Simulation summary

Task: estimate the r2SCAN with spin–orbit coupling result for electrons in the conduction band of SnNS [P2₁/c].
Answer: thermopower S with 1e+18 carriers/cm³ at room temperature -504 μV/K, thermopower S with 1e+19 carriers/cm³ at room temperature -307 μV/K and thermopower S with 1e+20 carriers/cm³ at room temperature -132 μV/K

Task: estimate the r²SCAN result for Ca₂Au₅Al₂ [P4/mmm].
Answer: density of states at the Fermi level 0.33 per eV per atom

Q: What does r²SCAN give for Ca₂Pd₄As₃ [I4̄m2]?
A: The density of states at the Fermi level is 0.37 per eV per atom.

Task: estimate the GGA-PBEsol result for UIr₃ [Pm3̄m].
Answer: bulk modulus 300 GPa

Q: What does HSE give for MgFe4P12O36 [P1]?
A: The calculated energy gap is 0.00 eV.

Q: What does r2SCAN+U give for a hexagonal K₂MnF₆(101̄0) slab (top layer a half layer of K, then F)?
A: The K surface-atom displacement along the outward normal, referenced to the slab center is -0.33 Å.

Q: What does HSE06 on a learned potential's paths give for Ba migration by the vacancy mechanism in BaSi7P10 [P1] (charge: 2, path: the easiest)?
A: The migration energy barrier is 4.52 eV.

Q: What does r2SCAN+rVV10 shifted to the HSE06 gap give for CuS₃I [P1]?
A: The RI at 589 nm (19° from the c axis) is 2.56, the real part of the refractive index at 589 nm with the electric field 39° off the b axis is 2.62 and the refractive index for 589 nm light polarised at an angle of 19° to the a-axis is 3.09.

Q: What does r²SCAN give for Gd₄GeO₈ [Pnma] (at 300 K)?
A: The median free path ℓ of the phonons that carry heat is 16 nm, the median velocity of the phonons responsible for heat conduction is 2.2 km/s and the κ-weighted median phonon relaxation time is 7.4 ps.

Task: estimate the r²SCAN result for GeTa(PO₄)₃ [R3c].
Answer: calculated Eg (direct) 4.43 eV and calculated SOC-corrected band gap 4.32 eV

Task: estimate the r²SCAN result for NbWGe₂Si₂ [C2/m] (at 10 GPa).
Answer: lattice constant a 8.643 Å, lattice constant b 3.242 Å, c lattice constant 6.499 Å, ρ_calc 9.390 g/cm³, mean nearest-neighbour (NN) spacing 2.630 Å and distance from niobium to the closest atom in its first coordination shell 2.679 Å

Q: What does r²SCAN give for AgCm₃SnS₇ [P6₃]?
A: The Vzz(Ag) is 14.3 ×10²¹ V/m², the EFG asymmetry (Ag) is 0.00, the Vzz(Sn) is -3.31 ×10²¹ V/m² and the EFG asymmetry (Sn) is 0.00.

Q: What does BLYP, Reuss's bound, as under hydrostatic pressure give for smithsonite (ZnCO₃)?
A: The bulk modulus is 101 GPa.
When it is measured, the bulk modulus is 124 GPa (compression equation of state).

Task: estimate the r²SCAN result for KAmHP₃O₁₀ [P1̄].
Answer: energy above hull (E_hull) 0.0 meV per atom, E_coh 5.26 eV per atom, ρ_calc 4.12 g/cm³ and E_form (SOC) -2.511 eV per atom

Q: What does r2SCAN+D3(BJ)-ATM give for C10H12Cl2AgN4O2 [P-1] (at 6 GPa) (remark: doubtful: the average over energy may be far from the value at the Fermi level itself, and can even change the other way)?
A: The D(E) averaged from about 0.4 eV below to about 0.4 eV above EF is 0.086 states/eV per atom.

Task: estimate the r²SCAN result for γ-P₃N₅ (at 300 K).
Answer: lattice thermal conductivity 88 W/(m K), kL (no isotope scattering) 88 W/(m K), κph with boundary scattering for 100 nm grains 42 W/(m K), lattice thermal diffusivity αL 39 mm²/s, CV/V 2.25 MJ/(m³ K) and heat-capacity-weighted anharmonic linewidth-to-frequency ratio in percent 0.46

Task: estimate the r2SCAN shifted to the HSE06 gap result for BaTm₂O₄ [Pnma] (remark: 4f levels left out).
Answer: E_onset (direct absorption, α = 1/μm) 5.47 eV, calculated absorption threshold measured from the band-gap energy 0.66 eV, E_onset (direct absorption, α = 10/μm) 6.67 eV, direct absorption coefficient at 589 nm 0.00 per μm and ideal PCE at 0.5 μm absorber thickness (direct transitions only) 0.0 %

Task: estimate the r2SCAN+rVV10 result for NaTl2InBr6 [R-3].
Answer: conduction-band effective mass 0.87 m_0

Task: estimate the r2SCAN on a learned potential's paths result for O vacancy hopping in CaAl₂O₄ [P2₁/m] (ion charge: -2, path: the easiest).
Answer: migration energy barrier 1.08 eV

Q: What does r2SCAN+rVV10 shifted to the HSE06 gap give for Rb2Pu2HfS6 [C2/m]?
A: The n∞ is 2.20, the ion-clamped dielectric constant is 4.86, the index of refraction at 589 nm is 2.34, the Δn(λ → ∞) is 0.278, the birefringence value (Δn) at λ = 589 nm is 0.405 and the E_onset (direct absorption, α = 1/μm) is 2.56 eV.

Task: estimate the r2SCAN shifted to the HSE06 gap result for BaSm₂PdO₅ [P4/mbm].
Answer: n∞ 2.16, ion-clamped dielectric constant 4.65, index of refraction at 589 nm 2.21, Δn(λ → ∞) 0.065, birefringence value (Δn) at λ = 589 nm 0.080 and Vd 29

Task: estimate the r²SCAN result for La2Al3Ge [Pmm2].
Answer: number of 5d electrons per lanthanum atom in filled states 2.2, occupied La 5d band centre relative to EF -1.72 eV, number of 4f electrons per lanthanum atom in filled states 0.1, occupied La 4f band centre relative to EF -1.64 eV, number of 3p electrons per aluminum atom in filled states 2.2 and occupied Al 3p band centre relative to EF -2.36 eV

Task: estimate the HSE result for Y₃FeAlS₇ [P6₃].
Answer: ion-clamped dielectric constant 6.31, refractive index n 2.51, linear birefringence 0.030, sub-bandgap reflectance 0.185 and electronic contribution to the polarizability 37.6 Å³ per formula unit

Task: estimate the HSE06 with spin–orbit coupling result for electrons in the conduction band of Sc₃OsC₄ [C2/m].
Answer: thermopower S with 1e+18 carriers/cm³ at 900 K 30 μV/K, thermopower S with 1e+19 carriers/cm³ at 900 K 30 μV/K, thermopower S with 1e+20 carriers/cm³ at 900 K 29 μV/K and thermopower S with 1e+21 carriers/cm³ at 900 K 20 μV/K